Computed values

1. Ag₂Hf(BO₃)₂ (C2/m, no. 12), conduction electrons: HSE06 + spin-orbit coupling maximum power factor per unit relaxation time (PF/τ) at 300 K 2.8 ×10¹⁰ W/(m K² s), maximum power factor per unit relaxation time (PF/τ) at 600 K 7.8 ×10¹⁰ W/(m K² s), maximum power factor per unit relaxation time (PF/τ) at 900 K 14 ×10¹⁰ W/(m K² s)
2. TlPdUSe3 (Cmcm): hybrid DFT (HSE06) theoretical energy band gap 0.57 eV
3. Mg₂CrIr₅B₂ (P4/mbm, no. 127): DFT (r2SCAN) density of electronic states at ε_F 0.20 per eV per atom
4. HfMoP (P-62m, no. 189), (10-10) facet, terminated by Hf over P: DFT (r2SCAN) surface energy σ 2.38 J/m²
5. Ba₂Sn₃Sb₆ (Pnma, no. 62), (001) facet: DFT (r2SCAN) (remark: on (001), nearest to Sb and Sn) r²SCAN barrier height E_b for dissociative chemisorption of gaseous H₂ 0.946 eV, E_TS(H₂ dissociation, r²SCAN) 0.95 eV
6. Co₂₀B₇ (I4, no. 79), (001) facet, slab: large: RPBE N adsorption energy (RPBE) -1.15 eV, O adsorption energy (RPBE) -0.74 eV, RPBE adsorption energy difference E_ads(N) − E_ads(O) -0.41 eV
7. I4/mmm Pt2Si(100) on Fm-3m BaS(100): r2SCAN+rVV10 shortest film–substrate distance 2.39 Å, interface dipole 2.59 eV
8. Nd₃InS₆ (Pnnm, no. 58): DFT (r2SCAN) m_e* (DOS) 0.64 m₀, effective density of states for electrons at T = 300 K 1.3e+19 cm^-3, ΔE to next CB 0.00 eV, effective hole mass 1.6 m₀, hole DOS effective mass 4.2 m₀, N_v at 300 K 2.2e+20 cm^-3
9. MnFeAl (I4mm): DFT (r2SCAN) mean Bader charge on manganese atoms -0.10 e, mean Bader charge on iron atoms -0.86 e, mean Bader charge on aluminum atoms 0.96 e
10. Y₈ZnTe₄S₃ (R-3m, no. 166): r2SCAN+rVV10 average atomic basin volume of yttrium from Bader analysis 16.5 Å3, average atomic basin volume of zinc from Bader analysis 32.4 Å3, average atomic basin volume of tellurium from Bader analysis 38.9 Å3, average atomic basin volume of sulfur from Bader analysis 28.4 Å3
11. C₈H₁₂FeKN₈ (C2/c, no. 15): r2SCAN+rVV10 shear elastic modulus 8.7 GPa, E 21.8 GPa, Poisson's ratio 0.25, density ρ 1.58 g/cm^3, bulk modulus −V(∂P/∂V) 13.5 GPa, A^U 0.60
12. Ho₂Se₃ (holmium(III) selenide) (Fddd, no. 70), at 300 kelvin: r2SCAN+rVV10 lattice thermal conductivity 2.8 W m-1 K-1, κ_lat without phonon-isotope scattering 2.9 W m-1 K-1, κ_L at 100 nm grain size 1.6 W m-1 K-1, lattice thermal diffusivity α_L 2.0 mm²/s, isochoric heat capacity per unit volume 1.44 MJ/(m³ K), heat-capacity-weighted anharmonic phonon linewidth as a percentage of frequency 1.1
13. YInSc2Te2 (P4mm), +1.6% biaxial strain in the (001) plane: DFT-PBEsol lowest q = 0 optical phonon frequency ν_opt (minus sign if imaginary) 35.57 cm⁻¹
14. CsIn₂AcI₆ (R3, no. 146): r2SCAN+rVV10 theoretical minimum vertical band gap in the presence of SOC 2.65 eV
15. calcium ferrite-type magnesium aluminate, element: Mg: a learned potential, harmonic, on a structure that the potential relaxed and DFT didn't minimum optical mode frequency at Γ from a machine-learning force field (MLFF, imaginary modes negative) 121 cm⁻¹, highest Γ-point phonon frequency without LO-TO splitting (machine-learning potential) 877 cm⁻¹, lowest vibrational wavenumber among modes that double the unit cell (machine-learned force field, negative when imaginary) 93 cm⁻¹, largest imaginary phonon frequency from a machine-learning potential (given as negative, 0 if none) 0 cm⁻¹, maximum phonon frequency (machine-learning potential) 958 cm⁻¹, ⟨ω_ph⟩ (ML potential) 469 cm⁻¹ [experimental value: MgAl2O4 (cubic spinel, Fd-3m): highest zone-centre phonon 768 cm⁻¹ (single crystal, confocal Raman)]
16. IrSeI (C2/m, no. 12): r2SCAN + spin-orbit coupling spin splitting of the valence band 0.00 meV, valence-band spin-splitting strength α_v 0.00 eV Å, spin splitting of the conduction band 0.00 meV, k-linear conduction-band spin-splitting coefficient 0.00 eV Å
17. Hf₂Pt₂ZnHg (C2/m, no. 12): DFT (LDA) heat of formation -0.85 eV per atom
18. Cu₃Mn₃S₈ (R-3m, no. 166): PBEsol+DMFT at 600 K with a fixed double counting DMFT magnetic-ion character of the band-edge states (lesser of the two edge values, 0 if there is no gap or a broad band defines it) 0.00 %
19. Mn2Si (P63/mmc): DFT (r2SCAN) real dielectric function ε_1(633 nm) -0.22, dielectric loss factor ε″ at 633 nm wavelength 18
20. SrMgSn (P4/nmm, no. 129): DFT (r2SCAN) shear elastic modulus 28.3 GPa, E 68.3 GPa, Poisson's ratio 0.21, density ρ 4.22 g/cm^3, bulk modulus −V(∂P/∂V) 38.7 GPa, A^U 0.15
21. Mn₄Ir₂GaSi (P-4m2, no. 115): DFT (r2SCAN) bulk elastic modulus 165 GPa
22. hexagonal cadmium selenide, point defect v(Cd), growth conditions giving the lowest defect formation energy: r2SCAN+rVV10 with HSE06 band edges (remark: further charges may be stable) defect formation energy E^f for a mid-gap Fermi level 1.80 eV
23. CdInSbS (R3m, no. 160), conduction electrons: HSE06 + spin-orbit coupling peak τ-scaled power factor σS²/τ at 300 K under the constraint abs(S) ≥ 100 μV K⁻¹ 0.87 ×10¹⁰ W/(m K² s), peak τ-scaled power factor σS²/τ at 600 K under the constraint abs(S) ≥ 100 μV K⁻¹ 3.3 ×10¹⁰ W/(m K² s), peak τ-scaled power factor σS²/τ at 900 K under the constraint abs(S) ≥ 100 μV K⁻¹ 6.6 ×10¹⁰ W/(m K² s)
24. Sr₂GaGeAs (P2₁/m, no. 11): r2SCAN+rVV10 bulk elastic modulus 38 GPa